With PET-MAD-S 1.6 (machine-learned potential), we obtain for the lead tin telluride Pb5SnTe6 in P-3m1 a volume of 35 Å³/atom.

Calculations on CaCuScTe3 in Pnma with r²SCAN+rVV10 yield a volume of 27 Å³/atom.

With r2SCAN, we obtain for Ca4P2Se in Pnma a volume of 27 Å³/atom.

Calculations on GdLaO2Te in I4mm with r2SCAN yield a volume of 21 Å³/atom.

Calculations on Ti6Pd5Pt in Immm with r2SCAN yield a volume of 15 Å³/atom.

Calculations on CoO2Pt delafossite (+1.5% uniaxial deformation along [0001]) with r2SCAN yield a volume of 10 Å³/atom.

Calculations on the titanium chromium nitride Ti5CrN6 in C2/m with HSE06 (remark: not the ground state; doubtful) yield a volume of 9 Å³/atom.

Calculations on the sodium yttrium scandium sulfide Na2YScS4 in R-3m with r2SCAN yield a volume of 21 Å³/atom.

With SOGGA11, we obtain for Ge3Nb2Si3Ti in C2 a volume of 16 Å³/atom.

With MACE-MPA-0 (machine-learned potential), we obtain for Nb2RuNiSn2 intermetallic in I-42d a volume of 19 Å³/atom.

Calculations on HfGe in Cmcm with r2SCAN yield a volume of 18 Å³/atom.

With r2SCAN, we obtain for O12P4SnZn in C2/c a volume of 14 Å³/atom.

When CsCu2Br3 (Cmcm) is measured, the volume is 29.52 Å³/atom (diffraction). Calculations on the cesium copper bromide CsCu2Br3 in Cmcm with r²SCAN+rVV10 yield a volume of 28 Å³/atom.

With r2SCAN, we obtain for ordered Rb0.5Li0.5HgF4 in P-1 a volume of 16 Å³/atom.

With r2SCAN, we obtain for Y2Re3Si5 in P4/mnc a volume of 17 Å³/atom.

With r2SCAN, we obtain for Sc4Ga2O in Fd-3m a volume of 17 Å³/atom.